Compound & Space group & System & experiment & Method & Result \\
\hline
CaHfBr$_6$ & No. 162 & - & - & r²SCAN+D3 & formation energy from the elements -1.82 eV per atom \\
antifluorite Rb2S & Fm-3m & +1.6% biaxial strain in the (001) plane & - & MS2 & E(ε) − E(0) 1.437 meV/atom; mean biaxial stress (tension positive) 0.534 GPa \\
face-centered cubic Pt & - & +2.4% [110]/[001] shear strain & unstrained Pt (Fm-3m): plasma energy = 5.15 eV (Drude fit by eye to infrared optical constants) & PBEsol & density of electronic states g(E) within roughly 0.2 eV on either side of the Fermi level 1.761 states/eV per atom; ⟨v$_F$⟩ 4.316 10⁵ m/s; free-carrier plasma energy averaged over all directions 8.877 eV; orientation-averaged ρλ product 3.535 10⁻¹⁶ Ω m²; E(ε) − E(0) 1.984 meV/atom; shear stress component 1.913 GPa \\
Li & Im-3m & -2.25% biaxial strain in the (111) plane & - & LDA & ρ$_{0λ}$ within the basal plane 9.139 10⁻¹⁶ Ω m²; product of resistivity and electron mean free path along the c direction 9.307 10⁻¹⁶ Ω m²; E(ε) − E(0) 1.990 meV/atom; mean biaxial stress (tension positive) -0.857 GPa \\